DFT results

[r²SCAN] ordered PtIn1.5Al0.5 in Ibam, orthorhombic, (211) facet: work function φ = 4.13 eV
[GGA-PBEsol] BeZnTe2 in P-4m2, tetragonal, ε_biax = -0.75% in the (001) plane: (001) out-of-plane strain = 0.724 %
[r²SCAN] CaZnOS in P6_3mc, hexagonal (remark: signs depend on the cell's orientation): ionic contribution to the clamped EO tensor element r33 = 1.86 pm/V, ionic contribution to the clamped EO tensor element r13 = 0.50 pm/V, ionic contribution to the clamped EO tensor element r51 = 0.27 pm/V
[r²SCAN] ZrNb2Mo in P4/mmm: L* (CIELAB colour) = 82, a* (CIELAB colour) = 3, yellowness (b*) = 1, CIELAB chroma = 3
[r²SCAN] La3GaSn2 in Pnma: E_f = -0.83 eV per atom
[r²SCAN] RbTiBr3 in P6_3/mmc, hexagonal, ε_biax = -2.4% in the (11-20) plane: calculated electronic band gap = 0.00 eV
[r²SCAN+U] FrTi3F9 in C2/m, monoclinic: E_f = -3.54 eV per atom
[r²SCAN+rVV10] YSbSe3 in R-3, rhombohedral: ΔE(VB1–VB2) = 0.82 eV
[r²SCAN] AgAsS2 in P21: average QTAIM atomic volume of Ag = 20.6 Å^3, average QTAIM atomic volume of As = 18.4 Å^3, average QTAIM atomic volume of S = 23.8 Å^3
[r²SCAN+rVV10] Cs2PdAuBr6 in I4/mmm, tetragonal: volume-normalised absorption cross-section of a small spherical particle in water over 400–700 nm = 32 μm²/μm³, volume-normalised absorption cross-section of a small spherical particle in water over 700–1350 nm = 21 μm²/μm³
[r²SCAN] La2Pd6BSb in R-3m, rhombohedral: principal EFG component Vzz at the La site = 2.56 ×10²¹ V/m², asymmetry parameter of the electric field gradient at La = 0.00, absolute value of eQV_zz/h at the lanthanum nucleus = 12.8 MHz, position of the highest-frequency peak in the lanthanum NQR spectrum = 2.74 MHz, principal EFG component Vzz at the Pd site = 9.96 ×10²¹ V/m², asymmetry parameter of the electric field gradient at Pd = 0.29
[r²SCAN] MgAl2Si6O16 in P1: elastic shear modulus = 32.7 GPa, E-modulus = 77.0 GPa, ν = 0.18, mass per unit volume = 2.42 g/cc, incompressibility K = 32.7 GPa, universal anisotropic index = 0.99
[r²SCAN0] foordite (SnNb2O6): calculated electronic band gap = 3.43 eV; vs expt.: optical gap = 2.33 eV (roughly, with about 2.45 eV in most powders from a flux, at an unstated temperature, by diffuse reflectance)
[r²SCAN+rVV10] InBi in Immm, orthorhombic: unscreened intraband plasma energy = 7.93 eV, minimum unscreened plasma energy over polarizations = 7.68 eV, first (lowest) plasmon energy = 12.38 eV, −ε′/ε″ (633 nm) = 0.75, solar absorptance αs (opaque) = 22 %, visible light transmittance of a 10 nm film = 11 %
[r²SCAN+rVV10 with HSE06 band edges] MgCl2(0001) (P-3m1)/AgGaTe2(101) (I-42d) junction: VBO (MgCl2 − AgGaTe2) = -3.92 eV, CBO (MgCl2 − AgGaTe2) = 2.03 eV
[r²SCAN] CaZn5 in Pnma, orthorhombic: mean Bader charge on calcium atoms = 1.39 e, mean Bader charge on zinc atoms = -0.28 e
[r²SCAN with HSE06 band edges] K3VO3S in P2_1/m, monoclinic, substitutional F impurity at the O site (F_O), 2e site, x = 0.69, y = 0.25, z = 0.52, in the growth limit that most favours the defect: ΔEf(q = +1) with the Fermi energy at the VBM = -1.44 eV, ΔEf(q = 0) with the Fermi energy at the VBM = 0.80 eV
[r²SCAN] K12Au5Bi in Immm: mass per unit volume = 3.86 g/cc, energy relative to competing phases = 32 meV atom⁻¹, cohesive energy (E_coh) = 1.93 eV per atom, D(EF) = 0.37 per eV per atom
[r²SCAN] orthorhombic SrCuO2, substitutional Ru impurity at the Cu site (Ru_Cu), substituted fraction x = 1/8: cell parameter a = 3.597 angstrom, b-axis lattice constant = 16.25 angstrom, c = 3.969 angstrom, average nearest-neighbor distance at the 4-coordinate dopant site = 1.942 angstrom, ΔV_atom/V_atom = 1.768 %
[r²SCAN+U] Y2FeRuO7 in Imma, orthorhombic, temp. 300 K: lattice thermal conductivity (κl) along [100] = 3.1 W/(m·K), b-axis lattice thermal conductivity = 3.0 W/(m·K), lattice thermal conductivity along the c axis = 2.9 W/(m·K)
[r²SCAN] LuPt in Pnma, orthorhombic: elastic constant C11 = 136 GPa, elastic constant C12 = 111 GPa, elastic constant C13 = 84.0 GPa, elastic constant C22 = 178 GPa, elastic constant C23 = 124 GPa, elastic constant C33 = 175 GPa
[MACE-MPA-0 (machine-learned potential)] Sr2Bi2O7 in Imma, orthorhombic, ε_biax = +1% in the (010) plane: lowest q = 0 optical phonon frequency ν_opt (minus sign if imaginary) = 39.17 cm^-1
[r²SCAN] MgZrIrPd in F-43m: real part ε1 of the complex permittivity for 633 nm light = -2.6, imaginary part of the relative permittivity at 633 nm = 9.5
[r²SCAN] Y2AlSn in Amm2, orthorhombic: principal EFG component Vzz at the Al site = 1.33 ×10²¹ V/m², asymmetry parameter of the electric field gradient at Al = 0.98, absolute value of eQV_zz/h at the aluminum nucleus = 4.71 MHz, position of the highest-frequency peak in the aluminum NQR spectrum = 1.25 MHz, principal EFG component Vzz at the Sn site = -6.78 ×10²¹ V/m², asymmetry parameter of the electric field gradient at Sn = 0.16